Within r2SCAN, BiNb$_2$S$_4$ [R$\bar{3}$m] is found to have a net spin moment of 0.00 μB per atom.
r-BN was studied in r2SCAN, where its calculated lowest direct bandgap equals 5.338 eV. Experiment gives BN (hexagonal layered, P63/mmc) a smallest direct gap of 6.36 eV (film, 300 K, photocurrent excitation spectroscopy).